First-principles data

We ran PBE0 on 7M weberite Ca2O7Ta2 and found that its calculated band-gap energy is 5.7 eV. When As2PdRuSr (I-4m2) is calculated with DFT-HSE06, the calculated band-gap energy is 0.0 eV. When rhombohedral BiFeO3 (R3c) is calculated with DFT-HSE06, the calculated band-gap energy is 3.5 eV. As measured, Ag2CdGeS4 (Pna21) has a band gap of 2.32 eV (UV/vis/NIR diffuse reflectance). When Ag2CdGeS4 (Pmn21) is calculated with DFT-HSE06, the calculated band-gap energy is 1.8 eV. When ordered TiTa0.5Nb1.5 (P3m1) (lattice fixed to that of Ti2TaW3) is calculated with DFT-r2SCAN, the calculated band-gap energy is 0.0 eV. When GeSi5 (Imm2) (+3% uniaxial strain along [001], other dimensions held) is calculated with sX-LDA, the calculated band-gap energy is 0.7 eV. Experiment gives In0.8Al0.2P (P63mc) a band gap of 1.8 eV (nanostructure, 300 K, broad cathodoluminescence peak assigned to the shell). When ordered In0.8Al0.2P (I-4m2) is calculated with DFT-HSE06, the calculated band-gap energy is 1.8 eV. When Pb3S4Ta2 (P-3m1) is calculated with vdW-DF3-opt2, the calculated band-gap energy is 0.0 eV. When Bi2KNaRb4 (P-6m2) is calculated with r²SCAN+rVV10, the calculated band-gap energy is 0.2 eV. We ran GW (G₀W₀@r²SCAN) on Ca4ZnO5 (C2/m) and found that its calculated band-gap energy is 5.5 eV. When CoPtZr2 (P21/m) is calculated with DFT-r2SCAN, the calculated band-gap energy is 0.0 eV. We ran DFT-r2SCAN on CMnSc (C2/m) and found that its calculated band-gap energy is 0.0 eV.